{"formula": "CaKLaO6W", "sg": "F-43m", "xc": "DFT-r2SCAN", "density [g/cm³]": 5.91, "energy above competing phases [meV/atom]": 131, "cohesive energy [eV/atom]": 6.02}
{"formula": "rock-salt titanium nitride", "case": "uniaxial ε_[111] = +2.4%, ε⊥ = 0", "xc": "MEAM (force field)", "lowest optical phonon at the zone centre (negative if imaginary) [cm⁻¹]": 524.3}
{"formula": "glaserite-type rubidium lutetium double phosphate", "xc": "DFT-r2SCAN", "density [g/cm³]": 4.63, "energy above competing phases [meV/atom]": -39, "cohesive energy [eV/atom]": 5.36}
{"formula": "Σ5(310) Ag boundary containing Ca solute", "xc": "VASP (PBEsol)", "boundary energy [J/m²]": -0.042, "work of separation [J/m²]": 2.06, "segregation energy [eV per solute]": -1.10, "segregation energy of the least bound solute [eV]": -1.10}
{"formula": "CuKLa2S3Se", "sg": "Cmcm", "case": "element: K", "xc": "PBEsol, harmonic", "root-mean-square displacement of K along one axis at 298 K by PBEsol [Å]": 0.170}
{"formula": "BrF6Li", "sg": "Fm-3m", "xc": "DFT-r2SCAN", "volume [Å³/atom]": 14.8}
{"formula": "AlBaGeH", "sg": "P3m1", "case": "+1.6% uniaxial deformation along [0001]", "xc": "DFT-PBEsol", "elastic constant C33 [GPa]": 62.46, "elastic constant C44 [GPa]": 40.84, "energy relative to the unstrained cell [meV/atom]": 0.823, "uniaxial stress, positive in tension [GPa]": 0.859, "Poisson's ratio (Hill average)": 0.189, "longitudinal speed of sound in a polycrystal [km/s]": 4.625}
{"formula": "As2Cs2Pt", "sg": "Cmcm", "xc": "DFT-PBE", "density [g/cm³]": 5.70, "cohesive energy [eV/atom]": 3.10}
{"formula": "AuAg2In", "sg": "P3m1", "xc": "DFT-r2SCAN", "density of states within about 0.2 eV of the Fermi level [states/eV per atom]": 0.208}
{"formula": "zinc-blende silicon carbide", "xc": "PET-OMat-S (machine-learned potential)", "mean lattice thermal conductivity at 300 K [W/(m K)]": 426.5, "mean lattice thermal conductivity at 300 K with a single isotope of each element [W/(m K)]": 495.6, "measured": "thermal conductivity = 490 W/(m K) (β (3C), single crystal, 300 K)"}
{"formula": "PF3·H2O", "sg": "P2_1", "xc": "r2SCAN+rVV10", "formation energy [eV/atom]": -1.88}
{"formula": "AlNi6Sn2", "sg": "P-62m", "xc": "MACE-MPA-0 (machine-learned potential)", "lowest optical phonon at the zone centre (negative if imaginary) [cm⁻¹]": 71.79}
{"formula": "RbLiWO4", "sg": "Cc", "xc": "DFT-r2SCAN", "density [g/cm³]": 4.25, "energy above competing phases [meV/atom]": -10, "cohesive energy [eV/atom]": 5.50}
{"formula": "Ba3Lu4O24P6", "sg": "P2_1", "xc": "DFT-r2SCAN", "density [g/cm³]": 5.16, "energy above competing phases [meV/atom]": 42, "cohesive energy [eV/atom]": 6.21}
{"formula": "CrH8Th", "sg": "Amm2", "xc": "DFT-PBE", "largest atomic moment [μB]": 0.10, "magnetisation [T]": 0.02, "size of the spin polarisation at Fermi level [%]": 31, "lead of parallel spins over the best other order [meV per magnetic atom]": 1}
{"formula": "GaH2InSr", "sg": "P3m1", "xc": "DFT-r2SCAN", "magnetic moment [μB/atom]": 0.00}
{"formula": "AgLiMgSn", "sg": "F-43m", "xc": "DFT-r2SCAN", "energy above competing phases [meV/atom]": 86, "states at Fermi level [per eV per atom]": 0.13}
{"formula": "zinc antimonite (ZnSb2O4)", "sg": "P4_2/mbc", "case": "non-spin-polarized", "xc": "r2SCAN+U", "volume [Å³/atom]": 15.5, "measured": "ZnSb2O4 (P42/mbc): volume = 15.28 Å³/atom (diffraction)"}
{"formula": "AgCsH2", "sg": "R-3m", "xc": "r2SCAN+rVV10", "volume [Å³/atom]": 29.5}
{"formula": "L11 CuNi(11-20)", "case": "6.2 Å slab", "xc": "DFT-PBE", "remark": "doubtful: it includes the strain energy of another functional's geometry", "surface energy [J/m2]": 1.96}
{"formula": "BiO(IO3)", "sg": "Pca21", "xc": "DFT-r2SCAN", "density [g/cm³]": 7.34, "energy above competing phases [meV/atom]": -36, "cohesive energy [eV/atom]": 3.27}
{"formula": "CeInSc2", "sg": "P4/mmm", "xc": "DFT-PBE", "magnetic moment [μB/atom]": 0.00}
{"formula": "AlCl6Cr", "sg": "R3", "case": "double counting: following, kelvin: 600", "xc": "PBEsol+DMFT at 600 K, paramagnetic", "gap of the paramagnet by DMFT [eV]": 2.1, "paramagnet's largest lasting local moment along one axis by DMFT [μB]": 3.1, "largest instantaneous local moment along one axis by DMFT [μB]": 3.23}
{"formula": "GaPt2Sb", "sg": "P-6m2", "xc": "DFT-r2SCAN", "volume [Å³/atom]": 18.9}
{"formula": "CsHgS3Sc", "sg": "Cmcm", "xc": "r2SCAN+rVV10", "density [g/cm³]": 5.00, "energy above competing phases [meV/atom]": 69, "cohesive energy [eV/atom]": 3.89}
{"formula": "Cl6MgRb2Sn", "sg": "P2_1", "xc": "r2SCAN+rVV10", "density [g/cm³]": 3.09, "energy above competing phases [meV/atom]": 41, "cohesive energy [eV/atom]": 3.44}
{"formula": "CuOPTh", "sg": "P4/nmm", "xc": "DFT-r2SCAN", "volume [Å³/atom]": 15.7}
{"formula": "TlCoF6", "sg": "Fm-3m", "case": "transition: Néel", "xc": "r2SCAN+U fit to orders, mean field", "mean-field Néel temperature by the fit to orders [K]": 78}
{"formula": "fcc lithium", "xc": "DFT-PBEsol", "density of states within about 0.4 eV of the Fermi level [states/eV per atom]": 0.515, "highest zone-centre vibration of the computed cell [cm⁻¹]": 350.0}
{"formula": "Ni2Si2Ti", "sg": "I4/mmm", "xc": "r2SCAN, from the Fermi surface", "mean plasma frequency [eV]": 4.50}
{"formula": "F6HfSr", "sg": "Cmme", "xc": "DFT-r2SCAN", "density [g/cm³]": 5.79, "energy above competing phases [meV/atom]": -10, "cohesive energy [eV/atom]": 5.86}
{"formula": "C", "sg": "Fd-3m", "case": "-0.8% uniaxial strain along [001]", "xc": "MEAM (force field)", "energy relative to the unstrained cell [meV/atom]": 0.449, "uniaxial stress, positive in tension [GPa]": -3.180}